First-principles data

Sc2MoFe3 intermetallic (space group P6_3/mmc); r²SCAN; DOS at the Fermi level: 0.84 per eV per atom
Cd3Mg2TeS4 (space group I-4m2); r²SCAN; n_o: 2.291; n_c: 2.246
YSc3B4O12 (space group R32); r²SCAN; nearest-neighbour B–O distance: 1.37 Å; nearest-neighbour Sc–O distance: 2.08 Å; nearest-neighbour Y–O distance: 2.37 Å
SrCaNi3 intermetallic (space group P3m1); r2SCAN+rVV10; G-modulus: 20.5 GPa; Young's modulus of elasticity: 53.2 GPa; Poisson coefficient: 0.30; mass per unit volume: 4.33 g/cc; bulk modulus of elasticity: 38.6 GPa; A_U: 5.7
BaAu2Zn5 (space group Immm); r²SCAN; bandwidth of hyperbolic dispersion: 0.00 eV; interband ε_2 averaged over 800–2500 nm: 41
cesium sodium zinc sulfide (CsNaZnS2) (space group C2/c); r2SCAN+rVV10; E(VB) − E(VB−1): 0.03 eV
calcium magnesium aluminum nitride (CaMg2Al2N4) (space group Cm); r²SCAN; mean force-constant self-term for Ca: 106 N/m; mean force-constant self-term for Mg: 209 N/m; mean force-constant self-term for Al: 329 N/m; mean force-constant self-term for N: 257 N/m
Cr2Ni5Ru intermetallic (space group Immm); r²SCAN; electric field gradient V_zz at Ru: 4.36 ×10²¹ V/m²; ruthenium electric field gradient (EFG) asymmetry parameter: 0.33; magnitude of e²qQ/h at the Ru site: 48.5 MHz; Ru NQR frequency ν_NQR (highest line): 14.3 MHz
Rb3OsH7 (space group Fmm2); HSE; calculated min. direct gap: 3.91 eV; calculated band gap with SOC: 3.73 eV; calculated minimum vertical band gap in the presence of SOC: 3.74 eV
Sc4MgPtCu2 (space group R-3m); r²SCAN; magnitude of e²qQ/h at the Cu site: 6.01 MHz; Cu NQR frequency ν_NQR (highest line): 3.01 MHz
calcium cadmium selenide (CaCdSe2) (space group R-3m); AM05; frequency of the lowest Γ-point optical mode (negative values denote imaginary frequencies): 95.16 cm-1
Sn6Sb4OTe(10-1) (space group Cm); r²SCAN; E_surf: 0.30 J/m^2
CrSmTeO6 (space group P-31c); r2SCAN+U+rVV10; E_form: -2.39 eV per atom
nickel tin nitride (Ni3SnN) (space group Pm-3m), +1.5% (111) biaxial strain; GGA-PBEsol; density of states N(E) averaged over approximately E_F ± 0.2 eV: 0.734 states/eV per atom; strain-induced change in total energy: 3.003 meV/atom; avg. in-plane stress (+ = tension): 2.765 GPa
barium strontium oxide (Ba2SrO3) (space group Immm); HSE; high-frequency dielectric constant: 3.60; RI: 1.90; refractive index anisotropy (Δn): 0.011; reflectance in the transparent region below the gap: 0.096; α_e: 13.2 Å³ per formula unit
barium strontium silver oxide (BaSrAg2O4) (space group I4/mmm); r²SCAN; magnitude of e²qQ/h at the O site: 9.95 MHz; O NQR frequency ν_NQR (highest line): 2.95 MHz
In2Cd3HgAs2S4(001) (space group Pm); r²SCAN; E_surf: 0.34 J/m^2
BiNb3P6O24 (space group R3); HSE; calculated band gap E_g: 3.75 eV
molybdenum chromium manganese boride (MoCr2MnB4) (space group Pmm2); r²SCAN; B–B nearest-neighbor distance: 1.79 Å; nearest-neighbour Cr–B distance: 2.19 Å; nearest-neighbour Mn–B distance: 2.20 Å; nearest-neighbour Mo–B distance: 2.24 Å
uranium diarsenide (UAs2) (space group Pnma); r²SCAN; total DOS at the Fermi energy calculated with SOC: 0.37 per eV per atom
SnGa4Sb2Te(110) (space group I-42m); HSE06, as a correction to r2SCAN+rVV10; surface HSE06 ionisation potential (IP): 4.73 eV; HSE06 electron affinity of the most stable surface: 3.72 eV
beta-indium monoselenide (space group P6_3/mmc), ε_[11-20] = -0.5%, uniaxial; RS-DDH; calculated min. direct gap: 1.307 eV [experimental value: unstrained InSe (P63/mmc): band gap = 1.34 eV (12 K, photoluminescence)]
SrCoF6 (space group R-3m); HSE (remark: doubtful: the cell isn't fully relaxed); E_form: -2.56 eV per atom
manganese aluminum (MnAl) (space group Pm-3m), beryllium dopant on a manganese site (Be_Mn), doped with 6.25% beryllium; HSE; density of states N(E) averaged over approximately E_F ± 0.4 eV: 0.309 states/eV per atom; near-E_F spin polarization: -51.59 %; total magnetic moment per cell: 54.53 μB; largest atomic spin magnetic moment: 3.970 μB
Ca2Sr2BaSi2N6 (space group C2/c); r²SCAN; bulk modulus B_0: 89 GPa
Bi3GaAl2Cd3Te3 (space group Cm); AM05 (remark: doubtful: it includes the strain energy of another functional's geometry); mixing energy relative to CdAlBiTe and CdGaBiTe in the R3m structure: 1.127 meV/atom
Ba2MgIn3 intermetallic (space group Cm); r2SCAN+rVV10; V/N: 32.4 Å³/atom
cesium magnesium plutonium fluoride (CsMgPuF6) (space group Imma); r²SCAN; E_form: -3.76 eV per atom
PZT 50/50 (Pb2ZrTiO6) (space group R3m), ruthenium interstitial defect (Ru_i); DD-RSH-CAM (remark: further charges may be stable); spectral width of the emission at room temperature (h⁺ capture, initial q = +1): 0.49 eV
wurtzite beryllium oxide, boron dopant on a beryllium site next to a lithium dopant on a beryllium site (B_Be–Li_Be); HSE (remark: some electrons of B_Be–Li_Be(-4) may be the host's own; B_Be–Li_Be(-4) may not be converged); binding energy of the complex for B_Be (q = -3) + Li_Be (q = -1) → (B_Be–Li_Be) (q = -4) (positive if bound): -1.41 eV
sodium strontium cobalt oxide (NaSr3CoO6) (space group R-3c); r2SCAN+U; mean Bader charge on sodium atoms: 0.85 e; mean Bader charge on strontium atoms: 1.59 e; mean Bader charge on cobalt atoms: 1.73 e; mean Bader charge on oxygen atoms: -1.22 e
ZrNiCuAl intermetallic (space group F-43m); r²SCAN; absorptive part of the interband relative permittivity at 3 eV: 14; absorptive part of the interband relative permittivity at 5 eV: 12